{"formula": "SnTe (Fm-3m, 8 atoms per cell, diffraction)", "source": "experimental", "unit cell volume": "248.9 Å³, or 31.11 Å³ per atom"}
{"formula": "ZnAl2O4 (spinel, Fd-3m, Z = 8, powder)", "source": "experimental", "unit cell volume": "529.3 Å³, or 9.45 Å³ per atom"}
{"formula": "LaC2 (C11, CaC2 type, I4/mmm, Z = 2)", "source": "experimental", "unit cell volume": "100.6 Å³, or 16.77 Å³ per atom"}
{"formula": "TiZn2 (MgZn2 type (C14), P63/mmc, Z = 4, X-ray diffraction)", "source": "experimental", "unit cell volume": "182.3 Å³, or 15.19 Å³ per atom"}
{"formula": "Ni3Ge (Pm-3m, 4 atoms per cell)", "source": "experimental", "unit cell volume": "45.58 Å³, or 11.39 Å³ per atom"}
{"formula": "TmRhIn (P-62m, 9 atoms per cell, X-ray diffraction)", "source": "experimental", "unit cell volume": "183.9 Å³, or 20.44 Å³ per atom"}
{"formula": "C8H6I (R-3m, hexagonal axes, 90 atoms per cell, 294 K, diffraction)", "source": "experimental", "unit cell volume": "1072 Å³, or 11.92 Å³ per atom"}
{"formula": "VZn2P2O9 (I4cm, Z = 4, 293 K, diffraction)", "source": "experimental", "unit cell volume": "719.6 Å³, or 12.85 Å³ per atom"}
{"formula": "Nd2C(NO)2 (P-3m1, 7 atoms per cell, powder X-ray diffraction)", "source": "experimental", "unit cell volume": "108.6 Å³, or 15.51 Å³ per atom"}
{"formula": "TePH9C3OF4 (P212121, 76 atoms per cell, 100 K, diffraction)", "source": "experimental", "unit cell volume": "872.6 Å³, or 11.48 Å³ per atom"}
{"formula": "MnF2 (rutile, P42/mnm, 6 atoms per cell)", "source": "experimental", "unit cell volume": "77.79 Å³, or 12.97 Å³ per atom"}
{"formula": "C8H6O6Pb (P-1, 42 atoms per cell, 293 K, diffraction)", "source": "experimental", "unit cell volume": "434.7 Å³, or 10.35 Å³ per atom"}
{"formula": "C5H10O3N2 (P212121, Z = 4, 295 K, diffraction)", "source": "experimental", "unit cell volume": "694.1 Å³, or 8.68 Å³ per atom"}
{"formula": "MnTiO3 (MnTiO3 II, disordered ilmenite (high-pressure form, quenched), R-3c, hexagonal axes, Z = 6)", "source": "experimental", "unit cell volume": "321.4 Å³, or 10.71 Å³ per atom"}
{"formula": "FeMo2H4NO8 (Pnma, Z = 4, 293 K, diffraction)", "source": "experimental", "unit cell volume": "735.6 Å³, or 11.49 Å³ per atom"}
{"formula": "Na2CaS2O8 (C2/c, 52 atoms per cell, diffraction)", "source": "experimental", "unit cell volume": "664.7 Å³, or 12.78 Å³ per atom"}
{"formula": "C7H4NO4 (P-1, 32 atoms per cell, 296 K, diffraction)", "source": "experimental", "unit cell volume": "330.2 Å³, or 10.32 Å³ per atom"}
{"formula": "CsNbB2O6 (Pmn21, 20 atoms per cell, diffraction)", "source": "experimental", "unit cell volume": "291.7 Å³, or 14.58 Å³ per atom"}
{"formula": "Rb2ZnO2 (P21/c, Z = 8, diffraction)", "source": "experimental", "unit cell volume": "846 Å³, or 21.15 Å³ per atom"}
{"formula": "Cu3Se2Cl2O6 (P-1, Z = 2, diffraction)", "source": "experimental", "unit cell volume": "403.1 Å³, or 15.50 Å³ per atom"}